r2SCAN shifted to the HSE06 gap run on AgGaMo2O8 (P-3m1) finished: refractive index for 589 nm light polarised normal to the c axis = 2.02, refractive index for 589 nm light polarised parallel to the c-axis = 2.04
r2SCAN+U+rVV10 shifted to the HSE06 gap run on MnGa2Br8 (C2/m) finished: index of refraction for b-polarized light (589 nm) = 1.88, index of refraction at 589 nm along a principal axis tilted 39° from a = 1.94, refractive index at 36° from [001] at a wavelength of 589 nm = 1.96
r2SCAN shifted to the HSE06 gap run on BaAl2(P2O7)2 (P-1) finished: refractive index at 39° from [001] at a wavelength of 589 nm = 1.59, n (λ = 589 nm, E at 30° to b) = 1.61, index of refraction at 589 nm along a principal axis tilted 60° from a = 1.61
r2SCAN+rVV10 shifted to the HSE06 gap run on CsK3Tl2Br6 (C2/m) finished: refractive index at 48° from [001] at a wavelength of 589 nm = 1.84, index of refraction for b-polarized light (589 nm) = 1.84, index of refraction at 589 nm along a principal axis tilted 34° from a = 1.86
r2SCAN shifted to the HSE06 gap run on SmTbO2Se (P3m1) finished: refractive index for 589 nm light polarised normal to the c axis = 2.32, refractive index for 589 nm light polarised parallel to the c-axis = 2.35
r2SCAN shifted to the HSE06 gap run on Ba3(Te2O5)(TeO3)Br2 (Pnma) finished: refractive index along the a axis at 589 nm = 1.94, index of refraction for b-polarized light (589 nm) = 2.00, refractive index for 589 nm light polarised parallel to the c-axis = 1.94
r2SCAN shifted to the HSE06 gap run on Dy2O2(CN2) (P-3m1) finished: refractive index for 589 nm light polarised normal to the c axis = 1.86, refractive index for 589 nm light polarised parallel to the c-axis = 2.22
r2SCAN shifted to the HSE06 gap run on Bi2PaMoO8 (Cmmm) finished: refractive index along the a axis at 589 nm = 2.73, index of refraction for b-polarized light (589 nm) = 2.67, refractive index for 589 nm light polarised parallel to the c-axis = 2.50
r2SCAN+rVV10 shifted to the HSE06 gap run on P4N4Cl8 (P4_2/n) finished: refractive index for 589 nm light polarised normal to the c axis = 1.78, refractive index for 589 nm light polarised parallel to the c-axis = 1.83 [observed: refractive index 1.678 (at 589 nm, in the basal plane, 298 K), refractive index 1.675 (at 589 nm, along c, 298 K)]
r2SCAN+U shifted to the HSE06 gap run on Tl2UI4Br2 (C2/m) finished: index of refraction at 589 nm along a principal axis tilted 12° from a = 2.15, index of refraction for b-polarized light (589 nm) = 2.18, refractive index at 24° from [001] at a wavelength of 589 nm = 2.20
r2SCAN+U+rVV10 shifted to the HSE06 gap run on BiCrCl6 (C2) finished: RI (λ = 589 nm, ⊥ ab plane) = 2.01, refractive index along the a axis at 589 nm = 2.11, index of refraction for b-polarized light (589 nm) = 2.12
r2SCAN+rVV10 shifted to the HSE06 gap run on Cs2CeU2Se6 (C2/m) finished: index of refraction at 589 nm along a principal axis tilted 7° from a = 2.03, index of refraction for b-polarized light (589 nm) = 2.05, refractive index (589 nm, nearly ⊥ ab plane) = 2.24
r2SCAN+rVV10 shifted to the HSE06 gap run on La5C2Br9 (Pnma) finished: refractive index along the a axis at 589 nm = 2.49, index of refraction for b-polarized light (589 nm) = 2.34, refractive index for 589 nm light polarised parallel to the c-axis = 2.63
r2SCAN+rVV10 shifted to the HSE06 gap run on MgHg3Cl8 (R-3m) finished: refractive index for 589 nm light polarised normal to the c axis = 2.03, refractive index for 589 nm light polarised parallel to the c-axis = 1.96
r2SCAN shifted to the HSE06 gap + SOC run on RbBiBeS3 (P2_1/m) finished: index of refraction at 589 nm along a principal axis tilted 15° from a = 2.42, refractive index at 31° from [001] at a wavelength of 589 nm = 2.99, index of refraction for b-polarized light (589 nm) = 3.01
r2SCAN shifted to the HSE06 gap run on BaNb2O6 (barium metaniobate) (Pmma) finished: refractive index along the a axis at 589 nm = 2.15, index of refraction for b-polarized light (589 nm) = 2.41, refractive index for 589 nm light polarised parallel to the c-axis = 2.28
r2SCAN+rVV10 shifted to the HSE06 gap run on K3In2As3 (Cmce) finished: refractive index along the a axis at 589 nm = 3.60, index of refraction for b-polarized light (589 nm) = 3.30, refractive index for 589 nm light polarised parallel to the c-axis = 3.06
r2SCAN shifted to the HSE06 gap run on K2U2O7 (potassium diuranate) (P2_1/c) finished: index of refraction for b-polarized light (589 nm) = 1.94, index of refraction at 589 nm approximately perpendicular to the bc-plane = 1.98, refractive index at 8° from [001] at a wavelength of 589 nm = 1.99
r2SCAN shifted to the HSE06 gap run on Cd3GeO5 (P4/nmm) finished: refractive index for 589 nm light polarised normal to the c axis = 2.11, refractive index for 589 nm light polarised parallel to the c-axis = 2.12
r2SCAN+rVV10 shifted to the HSE06 gap run on RbMgBi (P4/nmm) finished: refractive index for 589 nm light polarised normal to the c axis = 3.59, refractive index for 589 nm light polarised parallel to the c-axis = 3.47
r2SCAN+rVV10 shifted to the HSE06 gap run on NH4PbI3 (Pnma) finished: refractive index along the a axis at 589 nm = 2.35, index of refraction for b-polarized light (589 nm) = 2.42, refractive index for 589 nm light polarised parallel to the c-axis = 2.36
r2SCAN+rVV10 shifted to the HSE06 gap run on C12H12CrO6 (R3c) finished: refractive index for 589 nm light polarised normal to the c axis = 1.90, refractive index for 589 nm light polarised parallel to the c-axis = 1.86
r2SCAN shifted to the HSE06 gap run on Rb2Au(HF2)F4 (I4/mmm) finished: refractive index for 589 nm light polarised normal to the c axis = 1.62, refractive index for 589 nm light polarised parallel to the c-axis = 1.49
r2SCAN+U shifted to the HSE06 gap run on V5O9 (P1) finished: n (λ = 589 nm, E at 42° to b) = 2.93, refractive index at 38° from [001] at a wavelength of 589 nm = 3.06, index of refraction at 589 nm along a principal axis tilted 53° from a = 3.95
r2SCAN shifted to the HSE06 gap + SOC run on LaPoI (Pmmn) finished: refractive index along the a axis at 589 nm = 3.20, index of refraction for b-polarized light (589 nm) = 4.21, refractive index for 589 nm light polarised parallel to the c-axis = 2.85
r2SCAN shifted to the HSE06 gap run on Na2MnRh2S6 (C2/m) finished: RI (λ = 589 nm, ⊥ ab plane) = 2.35, refractive index along the a axis at 589 nm = 3.54, index of refraction for b-polarized light (589 nm) = 3.57
r2SCAN shifted to the HSE06 gap run on LiScOSe (I-4m2) finished: refractive index for 589 nm light polarised normal to the c axis = 2.41, refractive index for 589 nm light polarised parallel to the c-axis = 2.37
r2SCAN shifted to the HSE06 gap run on CuPdO2 (Pmna) finished: refractive index along the a axis at 589 nm = 3.10, index of refraction for b-polarized light (589 nm) = 2.79, refractive index for 589 nm light polarised parallel to the c-axis = 2.86
r2SCAN shifted to the HSE06 gap run on RbNaPuF6 (P-31c) finished: refractive index for 589 nm light polarised normal to the c axis = 1.42, refractive index for 589 nm light polarised parallel to the c-axis = 1.39
r2SCAN shifted to the HSE06 gap run on Ga-1212 Sr2EuCu2GaO7 finished: refractive index along the a axis at 589 nm = 2.03, index of refraction for b-polarized light (589 nm) = 2.65, refractive index for 589 nm light polarised parallel to the c-axis = 2.61
r2SCAN+U shifted to the HSE06 gap run on TlV4O10 (P-1) finished: index of refraction for b-polarized light (589 nm) = 1.77, RI (λ = 589 nm, ⊥ ab plane) = 2.39, index of refraction at 589 nm approximately perpendicular to the bc-plane = 3.00
r2SCAN shifted to the HSE06 gap run on SrB2O4 (strontium metaborate) (Cc) finished: index of refraction at 589 nm along a principal axis tilted 44° from a = 1.65, index of refraction for b-polarized light (589 nm) = 1.66, refractive index at 27° from [001] at a wavelength of 589 nm = 1.68 [observed: SrB2O4 (Pbcn): refractive index 1.65 (powder, at 589 nm, middle principal value, grain immersion)]